First-principles data

Ag8Sn3WTe4S8 in Cm; HSE06 hybrid DFT; computed band gap E$_g$: 0.5 eV
tetragonal BaMoO$_4$; r2SCAN+rVV10; volume: 16 Å³/atom; vs measured: volume 16.67 Å³/atom (298 K, diffraction)
GeSe$_4$Sr$_2$ in P2$_1$/m; r2SCAN+rVV10; computed band gap E$_g$: 1.8 eV; vs measured: GeSe4Sr2 (Ama2): band gap 2.0 eV (optical)
C$_4$GeSi$_3$Zr$_2$ in I$\bar{4}$m2; r2SCAN meta-GGA; electronic DOS in a window of about ±0.2 eV centered on the Fermi energy: 0.142 states/eV per atom
TiNiRhPt in Pmmm; r2SCAN meta-GGA; magnitude of the spin contribution to the nickel magnetic moment in the presence of SOC: 0.58 μ_B; magnitude of the spin contribution to the rhodium magnetic moment in the presence of SOC: 0.24 μ_B; total spin magnetization with SOC: 0.68 μB per formula unit
CeO$_6$Sr$_2$Ta in C2/m; a test of r2SCAN+U's magnetic order (no splitting calculated) (remark: not an altermagnet); HSE06 mean altermagnetic band splitting: 0.000 eV
AlPd$_8$Te$_2$ in C2/m; r2SCAN meta-GGA; 4d orbital population per Pd atom (occupied states): 9.3; barycentre of the filled part of the Pd 4d band referenced to the Fermi energy: -2.87 eV; 3p orbital population per Al atom (occupied states): 2.0; barycentre of the filled part of the Al 3p band referenced to the Fermi energy: -3.63 eV; 5s orbital population per Te atom (occupied states): 1.7; barycentre of the filled part of the Te 5s band referenced to the Fermi energy: -12.76 eV
Cd$_3$Cl$_8$Mg in R$\bar{3}$m; r2SCAN+rVV10; minimum Mg–Cl interatomic distance: 2.53 Å; minimum Cd–Cl interatomic distance: 2.62 Å
SrAu4Si in Cmcm; r2SCAN meta-GGA; average volume of strontium atoms by Bader partitioning: 18.1 Å3; average volume of gold atoms by Bader partitioning: 24.4 Å3; average volume of silicon atoms by Bader partitioning: 13.5 Å3
Mg$_3$MnN$_4$Sc in P2/c; r2SCAN meta-GGA; formation energy: -1.1 eV atom⁻¹
Ba$_2$Pd$_4$PtSn$_3$ in P$\bar{4}$m2; r2SCAN meta-GGA; Drude plasma energy ħΩ_p: 4.32 eV; √⟨v_F²⟩: 5.36 ×10⁵ m/s; ρ$_{0λ}$ product: 14.6 ×10⁻¹⁶ Ω m²; ħω_p,min: 2.61 eV; ħω_p (max): 4.96 eV; ρλ along the most favorable axis: 11.5 ×10⁻¹⁶ Ω m²
HfZnGe2 in P4/nmm, (001) surface; r2SCAN meta-GGA; r2SCAN molecular adsorption energy of NH$_3$: -0.69 eV
P$_2$S$_3$SeY$_6$ in C2/m; r2SCAN meta-GGA; luminous transmittance T$_{lum}$ for a 10 nm thin film: 87 %; width of the photon-energy range with hyperbolic dispersion: 0.00 eV; mean imaginary part of the interband dielectric function from 800 to 2500 nm: 15
HfRuSi in Pnma; LAK (remark: doubtful: it includes the strain energy of another functional's geometry); formation energy: -1.0 eV atom⁻¹
Ga$_6$RuSr in P4/mmm; r2SCAN meta-GGA; ρλ figure of merit along the worst transport axis: 18.1 ×10⁻¹⁶ Ω m²
CrCsS$_4$U in P$\bar{1}$; HSE06 hybrid DFT; computed band gap E$_g$: 1.6 eV
HfN$_2$Ti in I4$_1$/amd; r2SCAN meta-GGA; rms thermal displacement of Hf atoms parallel to c at 298 K: 0.050 Å; 298 K rms displacement ⟨u_⊥c²⟩^(1/2) of hafnium atoms: 0.049 Å; rms thermal displacement of Ti atoms parallel to c at 298 K: 0.065 Å; 298 K rms displacement ⟨u_⊥c²⟩^(1/2) of titanium atoms: 0.069 Å; rms thermal displacement of N atoms parallel to c at 298 K: 0.059 Å; 298 K rms displacement ⟨u_⊥c²⟩^(1/2) of nitrogen atoms: 0.060 Å
GaLaOSe$_2$ in Pca2$_1$; r2SCAN meta-GGA; max. longitudinal piezo coefficient e: 0.12 C m⁻²; largest longitudinal piezoelectric charge coefficient: 1.7 pC/N; largest piezoelectric shear constant d: 3.9 pC/N; magnitude of the hydrostatic piezoelectric coefficient d$_h$: 1.0 pC/N; longitudinal piezoelectric g constant maximised over direction: 13.3 mV m/N; maximum thickness-mode electromechanical coupling coefficient k_t²: 0.1 %
AsNiSc$_2$ in Amm2, biaxially strained by -3% in the (001) plane; HSE06 hybrid DFT; volume: 17 Å³/atom
GeNiY in P6$_3$/mmc; PET-OMat-S (machine-learned potential); VRH shear modulus G: 43.84 GPa; VRH Young's modulus: 114.1 GPa; elastic constant C$_{11}$: 185.3 GPa; elastic constant C$_{12}$: 85.18 GPa; elastic constant C$_{13}$: 76.01 GPa; elastic constant C$_{33}$: 89.82 GPa
Ag$_2$GeO$_3$ in Cmc2$_1$, free holes; HSE06 with spin–orbit coupling; Seebeck coefficient α for a doping density of 1e+18/cm³ at 600 K: 722 μV/K; Seebeck coefficient α for a doping density of 1e+19/cm³ at 600 K: 524 μV/K; Seebeck coefficient α for a doping density of 1e+20/cm³ at 600 K: 330 μV/K; Seebeck coefficient α for a doping density of 1e+21/cm³ at 600 K: 164 μV/K
AgMgPdY in F$\bar{4}$3m; HSE06 hybrid DFT; computed band gap E$_g$: 0.0 eV
GaLiN$_2$Sr in C2/m; an estimate of Ce³⁺'s light (r2SCAN+U ΔSCF and a learned potential's force constants, scaled to measurement); estimated Ce³⁺ 5d→4f emission energy: 2.10 eV
Al$_2$Ca$_3$Si$_2$ in Immm; r2SCAN meta-GGA; root-mean-square displacement of Ca along one axis at 298 K: 0.102 Å; root-mean-square displacement of Al along one axis at 298 K: 0.097 Å; root-mean-square displacement of Si along one axis at 298 K: 0.095 Å